Computed values

Task: estimate the G0W0 from HSE06 result for LiSr2AuP2 (P-6m2) (start: HSE06).
Answer: smallest direct quasiparticle gap from G0W0 on top of HSE06 0.35 eV and difference between the lowest direct and fundamental band gaps (E$_{dir}$ − E$_{g}$) from G₀W₀ on top of HSE06 0.00 eV

Task: estimate the PBEsol result for SiO2: α-quartz with 2 C, 1 O and 2 H added, structure 94bde3.
Answer: energy relative to the starting structure 0.24 eV

Q: What does HSE06 give for tetragonal HgCsF (P4/nmm)?
A: The ΔE$_{f}$ is -1.69 eV per atom.

When VLuO4 (I41/amd) is measured, the bulk modulus is 147 GPa (powder, high-pressure X-ray diffraction in methanol-ethanol).
Q: What does PET-OMAD-S (machine-learned potential) give for zircon-type VLuO$_{4}$?
A: The B$_{0}$ is 112 GPa.

Task: estimate the PBEsol result for TiMo (Cmmm).
Answer: mass per unit volume 7.756 g/cm3, avg. NN distance r$_{NN}$ 2.640 Å, unit-cell parameter a 3.138 Å, b-axis length 4.622 Å, c-axis lattice parameter 4.246 Å and avg. NN distance at the Ti site (8 neighbors) 2.717 Å

Task: estimate the r2SCAN result for hexagonal Zn$_{3}$LaP$_{3}$ (P6$_{3}$/mmc).
Answer: ΔE$_{f}$ -0.75 eV per atom

As measured, ThSi2 (I41/amd) has a superconducting temperature of 3.2 K.
Task: estimate the anisotropic Eliashberg theory in PBEsol result for alpha-ThSi$_{2}$.
Answer: anisotropic Eliashberg T$_{c}$ 3.1 K

Task: estimate the r2SCAN+rVV10 result for K4SCl2 (R-3m).
Answer: ΔE$_{f}$ -1.77 eV per atom

Task: estimate the HSE06 result for monoclinic Tl$_{2}$Na$_{2}$P$_{2}$S$_{6}$ (C2/m).
Answer: theoretical minimum direct band gap 2.92 eV

In experiments on unstrained Zn2SrSb2 (P-3m1), the volume is 27.06 Å³/atom (diffraction).
Task: estimate the RPBE result for trigonal Zn$_{2}$SrSb$_{2}$ (P-3m1) (uniaxial strain ∥ [11-20]: +1.5%).
Answer: mean atomic volume 29.6 Å^3/atom

Task: estimate the r2SCAN result for cubic SnAu$_{2}$La (Fm-3m).
Answer: mass per unit volume 11.48 g/cm3, energy relative to competing phases 42 meV per atom, E$_{coh}$ 4.25 eV per atom and N(E$_{F}$) 0.38 per eV per atom

Q: What does PBEsol give for spinel Rh$_{2}$MgO$_{4}$ (remark: doubtful)?
A: The hole effective mass m$_{h}$* harmonically averaged over directions is 2.839 m_0.

Q: What does r2SCAN give for monoclinic In$_{2}$YNaBr$_{6}$ (P2$_{1}$/c)?
A: The mass per unit volume is 4.12 g/cm3, the energy relative to competing phases is -1 meV per atom and the E$_{coh}$ is 3.33 eV per atom.

Q: What does PET-OMAD-S (machine-learned potential) give for MoSi3C4 (P3m1)?
A: The minimum optical phonon frequency ω$_{min}$ at the Γ point (imaginary modes negative) is 101.6 1/cm.

When MnCaGe2O6 (C2/c) is measured, the band gap is 3.44 eV (powder, diffuse reflectance).
Task: estimate the PBEsol+DMFT at 600 K, paramagnetic result for pyroxene MnCaGe$_{2}$O$_{6}$.
Answer: maximum instantaneous local moment along a single axis (DMFT) 4.86 μ_B, largest long-time local moment (z component, paramagnetic DMFT) 4.8 μ_B and paramagnetic DFT+DMFT gap 2.8 eV

Q: What does r2SCAN+rVV10 give for trigonal CaICl (P-3m1)?
A: The energy relative to competing phases is 37 meV per atom.